DFT results

Calculations on C₁₉H₁₆O₂ (P1̄) with r2SCAN+rVV10 yield an elastic constant C24 of -2.1 GPa, an elastic constant C25 of 1.3 GPa, an elastic constant C26 of 1.2 GPa, an elastic constant C34 of -0.8 GPa, an elastic constant C35 of -0.1 GPa and an elastic constant C36 of 0.8 GPa.
Calculations on Y₄Fe₄In (C2/m) with r²SCAN yield an elastic constant C44 of 46.1 GPa, an elastic constant C55 of 19.3 GPa, an elastic constant C66 of 32.9 GPa, an elastic constant C15 of -1.5 GPa, an elastic constant C25 of -2.0 GPa and an elastic constant C35 of -5.2 GPa.
Calculations on BaCo₂In₃ (Cmcm) with r²SCAN yield an elastic constant C11 of 92.9 GPa, an elastic constant C12 of 40.2 GPa, an elastic constant C13 of 40.8 GPa, an elastic constant C22 of 105 GPa, an elastic constant C23 of 33.4 GPa and an elastic constant C33 of 120 GPa.
Calculations on C4H6CuN8 (P21/c) with r2SCAN+rVV10 yield an elastic constant C46 of -2.1 GPa.
Calculations on C₇H₃N₂O₆Rb (C2/c) with r2SCAN+rVV10 (remark: elastically unstable) yield an elastic constant C46 of -2.6 GPa.
Calculations on Ca₂MgPd₂ (C2/c) with r²SCAN yield an elastic constant C44 of 22.3 GPa, an elastic constant C55 of 24.3 GPa, an elastic constant C66 of 26.8 GPa, an elastic constant C15 of -7.5 GPa, an elastic constant C25 of -0.2 GPa and an elastic constant C35 of 0.0 GPa.
Calculations on Y₃Zn₈Ga₃ (Immm) with r²SCAN yield an elastic constant C44 of 63.2 GPa, an elastic constant C55 of 56.1 GPa and an elastic constant C66 of 60.8 GPa.
Calculations on V2C (Pbcn) with r²SCAN yield an elastic constant C11 of 436 GPa, an elastic constant C12 of 196 GPa, an elastic constant C13 of 132 GPa, an elastic constant C22 of 392 GPa, an elastic constant C23 of 210 GPa and an elastic constant C33 of 435 GPa.
With r2SCAN+rVV10, we obtain for Bi2MnSe4 (C2/m) an elastic constant C11 of 75.1 GPa, an elastic constant C12 of 27.1 GPa, an elastic constant C13 of 32.6 GPa, an elastic constant C22 of 95.1 GPa, an elastic constant C23 of 41.7 GPa and an elastic constant C33 of 69.9 GPa.
With r2SCAN+U, we obtain for Fe4Ti2O9 (P-1) an elastic constant C11 of 331 GPa, an elastic constant C12 of 135 GPa, an elastic constant C13 of 154 GPa, an elastic constant C22 of 282 GPa, an elastic constant C23 of 147 GPa and an elastic constant C33 of 264 GPa.
Calculations on Ti₅Co₄Zn (P4/mmm) with r²SCAN yield an elastic constant C11 of 250 GPa, an elastic constant C12 of 99.5 GPa, an elastic constant C13 of 113 GPa, an elastic constant C33 of 209 GPa, an elastic constant C44 of 93.9 GPa and an elastic constant C66 of 86.7 GPa.
With r²SCAN, we obtain for SrHg (Pm3̄m) an elastic constant C11 of 52.3 GPa, an elastic constant C12 of 23.0 GPa and an elastic constant C44 of 20.0 GPa.
With r2SCAN+rVV10, we obtain for Sr₃SnSe₄ (P4/mmm) an elastic constant C11 of 88.3 GPa, an elastic constant C12 of 43.4 GPa, an elastic constant C13 of 14.7 GPa, an elastic constant C33 of 115 GPa, an elastic constant C44 of 18.4 GPa and an elastic constant C66 of 51.9 GPa.
With r²SCAN, we obtain for Ho₂ZrS₅ (Pnma) an elastic constant C44 of 52.6 GPa, an elastic constant C55 of 54.3 GPa and an elastic constant C66 of 49.3 GPa.
With r2SCAN+U, we obtain for olivine lithium iron arsenate an elastic constant C44 of 35.6 GPa, an elastic constant C55 of 45.5 GPa and an elastic constant C66 of 35.3 GPa.
Calculations on RhCu₄Zn (C2/m) with r²SCAN yield an elastic constant C46 of 1.0 GPa.
With r²SCAN, we obtain for Y3Ag2Ga4 (C2/m) an elastic constant C46 of -3.6 GPa.
Calculations on Ti2Mn2Fe2GaAl (P-4m2) with r²SCAN yield an elastic constant C11 of 214 GPa, an elastic constant C12 of 23.9 GPa, an elastic constant C13 of 86.7 GPa, an elastic constant C33 of 153 GPa, an elastic constant C44 of 97.6 GPa and an elastic constant C66 of 35.8 GPa.
Calculations on ordered Sr₀.₂Ca₀.₈O (C2/m) with r²SCAN yield an elastic constant C11 of 208 GPa, an elastic constant C12 of 62.6 GPa, an elastic constant C13 of 61.2 GPa, an elastic constant C22 of 209 GPa, an elastic constant C23 of 58.6 GPa and an elastic constant C33 of 210 GPa.
With r²SCAN, we obtain for La₂Ni₃InSi₄ (P4̄m2) an elastic constant C11 of 200 GPa, an elastic constant C12 of 66.0 GPa, an elastic constant C13 of 85.9 GPa, an elastic constant C33 of 187 GPa, an elastic constant C44 of 74.2 GPa and an elastic constant C66 of 57.0 GPa.
Calculations on C6H5N3 (P21/m) with r2SCAN+rVV10 yield an elastic constant C46 of -3.7 GPa.
Calculations on thortveitite-type manganous pyrophosphate with r2SCAN+U yield an elastic constant C44 of 77.2 GPa, an elastic constant C55 of 61.9 GPa, an elastic constant C66 of 33.3 GPa, an elastic constant C15 of 4.3 GPa, an elastic constant C25 of 23.5 GPa and an elastic constant C35 of 12.8 GPa.
With r2SCAN+rVV10, we obtain for Ba₃SnS₄ (Pmm2) an elastic constant C44 of 4.5 GPa, an elastic constant C55 of 41.8 GPa and an elastic constant C66 of 17.6 GPa.
Calculations on β-tellurium dioxide with r2SCAN+rVV10 yield an elastic constant C44 of 28.3 GPa, an elastic constant C55 of 12.0 GPa and an elastic constant C66 of 44.4 GPa.
Calculations on BaPt₂Ge₂ (C2/m) with r²SCAN yield an elastic constant C46 of 0.3 GPa.
Calculations on Mg₂ZnGa₂ (Amm2) with r²SCAN yield an elastic constant C44 of 20.0 GPa, an elastic constant C55 of 11.5 GPa and an elastic constant C66 of 23.8 GPa.
Calculations on cubic perovskite cesium cadmium fluoride (Pm3̄m) with r²SCAN yield an elastic constant C11 of 116 GPa, an elastic constant C12 of 40.0 GPa and an elastic constant C44 of 23.5 GPa. When it is measured, the C11 is 107.8 GPa (elastic wave velocities), the C12 is 40.5 GPa (elastic wave velocities) and the C44 is 25 GPa (elastic wave velocities).
Calculations on Sr₂AuAs₂ (C2/m) with r2SCAN+rVV10 yield an elastic constant C44 of 37.5 GPa, an elastic constant C55 of 41.7 GPa, an elastic constant C66 of 19.5 GPa, an elastic constant C15 of -14.4 GPa, an elastic constant C25 of -8.1 GPa and an elastic constant C35 of -1.8 GPa.
Calculations on YAu₃ (Pmmn) with r²SCAN yield an elastic constant C11 of 164 GPa, an elastic constant C12 of 80.4 GPa, an elastic constant C13 of 92.6 GPa, an elastic constant C22 of 127 GPa, an elastic constant C23 of 104 GPa and an elastic constant C33 of 184 GPa.
Calculations on Ba₂AgSbO₆ (I4/m) with r²SCAN yield an elastic constant C11 of 216 GPa, an elastic constant C12 of 83.4 GPa, an elastic constant C13 of 82.9 GPa, an elastic constant C33 of 123 GPa, an elastic constant C44 of 26.2 GPa and an elastic constant C66 of 90.3 GPa.
With r2SCAN+U, we obtain for NiHfF₆ (R3̄) an elastic constant C15 of -0.9 GPa.
With r²SCAN, we obtain for Sr₂CoRu₃Si₄ (P4̄m2) an elastic constant C11 of 218 GPa, an elastic constant C12 of 79.3 GPa, an elastic constant C13 of 40.7 GPa, an elastic constant C33 of 85.2 GPa, an elastic constant C44 of 68.5 GPa and an elastic constant C66 of 99.6 GPa.